DFT results

compound; symmetry; case; method; result; measured
CsCl-type AuZn; -; (001)-plane biaxial strain: +1.6%; CHGNet 0.3.0 (machine-learned potential); average volume per atom 16 Å³/atom; unstrained AuZn (Pm-3m): volume 16.23 Å³/atom (diffraction)
NaLaRhH6; F-43m; -; r2SCAN+rVV10; average volume per atom 11 Å³/atom; -
Sc2YN3; I4/mmm; -; AM05; electronic DOS in a window of about ±0.2 eV centered on the Fermi energy 0.025 states/eV per atom; -
Al2PSb; #160; -; GGA-PBEsol; bulk modulus B_0 66 GPa; -